Computed values

Compound	Space group	System	Method	Remark	Result	lab value
Zr-Au-Ag compound Zr₂AuAg	Cmmm	-	HSE	doubtful: it relaxed to a cell whose proportions differ from the given one's by over 8%	calculated band gap 0.0 eV	-
thallium manganese chloride Tl₂Mn₃Cl₈	C2/m	-	HSE	-	sizes of the largest moments within atomic spheres (Mn) 4.48 μB	-
CoGa2O4	Imma	-	HSE06+D3	-	energy of formation -1.9 eV/atom	-
Hf-Ti-Mo-Pt compound HfTi₃Mo₂Pt₂	I4mm	under biaxial strain of +1.2% in the (110) plane	r2SCAN+SOC	-	density of states within about 0.2 eV of the Fermi level 0.627 states/eV per atom	-
C₁₂H₁₆AgBF₄N₄O₂	P-4	-	r2SCAN and r2SCAN+rVV10	-	electronic permittivity 2.37; ionic permittivity 1.48; refractive index 1.54; birefringence 0.058; reflectance below the gap 0.045; electronic polarisability 30.3 Å³ per formula unit	-
Au6CuPdIn2	P3m1	1 + 1 superlattice	r²SCAN	-	density of states within about 0.4 eV of the Fermi level 0.339 states/eV per atom	-
ordered Sn₀.₁₂₅Ge₀.₁₂₅Si₀.₇₅	Pmm2	+4.5% shear deformation between [010] and [001]	vdW-DF2	without LO-TO splitting	top optical phonon 457 cm-1	-
sodium neptunium oxide Na₆NpO₆	R-3	237Np Mössbauer effect	r²SCAN	-	isomer shift against NpAl2 (Np) -61 mm/s	-
potassium mercury rhodium chloride KHg₂RhCl₈	P-1	-	r2SCAN+rVV10	-	calculated least direct gap 2.14 eV; calculated band gap with spin-orbit coupling 2.11 eV	-
magnesium orthogermanate	Imma	-	rigid-ion Morse (force field)	without LO-TO splitting	top optical phonon 887 cm-1	Mg2GeO4 (Fd-3m): highest zone-centre phonon 777 cm⁻¹ (powder, Raman)
Rb₄SiS₄	P4₂/nmc	-	r2SCAN+rVV10	-	volume 31 Å³/atom	-
CrGa	Pm-3m	+0.8% uniaxial strain along [111]	AM05	-	density of states within about 0.4 eV of the Fermi level 0.955 states/eV per atom; largest spin moment on one atom 2.847 μB	-
cubic nickel diphosphide	Pa-3	n-type conduction	HSE06 with spin–orbit coupling	-	highest power factor over relaxation time (300 K) 9.5 ×10¹⁰ W/(m K² s); highest power factor over relaxation time (600 K) 28 ×10¹⁰ W/(m K² s); highest power factor over relaxation time (900 K) 42 ×10¹⁰ W/(m K² s)	-
titanium oxide Ti₆O	P-31c	-	r²SCAN	-	mean phonon frequency (Ti) 224 cm-1; mean phonon frequency (O) 455 cm-1	-
tantalum oxide Ta₆O	C2/m	-	the Boltzmann equation for a metal (r2SCAN, scaled by Ziman's formula, with PBEsol's spin-orbit correction)	-	phonon-limited resistivity at 77 K by Ziman's formula in r2SCAN, with any correction for spin-orbit coupling 4.03 μΩ cm	-
strontium manganese tungsten oxide Sr₂MnWO₆	C2/m	-	r2SCAN+U	-	mean spins with what they induce (Mn) 5 μB	-
LaLuCu₂O₂S₂	P4mm	-	r²SCAN	-	energy above hull 50 meV/atom; cohesive energy 5.66 eV/atom; density 7.09 g/cm³	-
Ba₂AtBrF₂	P4mm	-	r2SCAN+rVV10 shifted to the HSE06 gap	-	refractive index at 589 nm (across c) 1.93; refractive index at 589 nm (along c) 1.90	-
lithium gadolinium chloride LiGdCl₄	I4₁/a	(001)-oriented surface, terminated by 2 Cl, with LiGd beneath	r²SCAN	-	outer atoms move out from slab middle (Cl) 0.18 Å	-
Heusler MnRh₂Si	-	-	HSE	without LO-TO splitting	top optical phonon 278 cm-1	-
CaSrSTe	R3m	-	PET-MAD-S 1.6 (machine-learned potential)	-	bulk modulus 46 GPa	-
Al₂O₃-CaO glass (molar ratio 39.9:60.1)	-	-	r2SCAN with HSE06's shift	a learned potential made the glass	calculated Tauc gap 5.410 eV; refractive index at 633 nm 1.700	-
B11 TiAu	P4/nmm	+1.6% uniaxial deformation along [001]	HSE	without LO-TO splitting	top optical phonon 308 cm-1	-
BaLuGaO₂S₂	Pnma	-	r2SCAN+U ΔSCF, scaled to measurement	-	estimated energy of Ce³⁺'s lowest 4f-5d absorption 2.50 eV	-
IrPTe	Pbca	absolute temperature 600 K	r²SCAN	-	frequency below which heat is carried (50%) 80 cm-1; frequency below which heat is carried (90%) 124 cm-1	-
Ca₃Y₂Te₃Se₂	R3m	-	r2SCAN+rVV10	-	energy of formation -2.0 eV/atom	-
Pt-Zn-Ga compound PtZnGa	P4₂/mmc	-	r²SCAN	-	shear modulus 14.3 GPa; Young's modulus 41.2 GPa; Poisson ratio 0.45; density 10.6 g/cm³; hydrostatic bulk modulus 127 GPa; universal anisotropy index 0.47	-
thiospinel zinc thiochromite	-	-	PBEsol+U	-	static permittivity 12	-
lanthanum aluminum vanadium oxide LaAlV₂O₈	P-3m1	-	r²SCAN	-	energy above hull 39 meV/atom; cohesive energy 6.33 eV/atom; density 4.03 g/cm³	-
barium copper sulfide BaCu₄S₃	Cmcm	-	r²SCAN	-	energy above hull 9 meV/atom; cohesive energy 4.10 eV/atom; density 5.64 g/cm³	-
stannite copper zinc silicon sulfide	-	-	r2SCANh	-	static permittivity 8	-
Sc-Hf-Bi compound Sc₃HfBi₄	Cmmm	-	r2SCAN+rVV10	-	elastic constant (C11) 123 GPa; elastic constant (C12) 23.7 GPa; elastic constant (C13) 69.8 GPa; elastic constant (C22) 170 GPa; elastic constant (C23) 23.5 GPa; elastic constant (C33) 123 GPa	-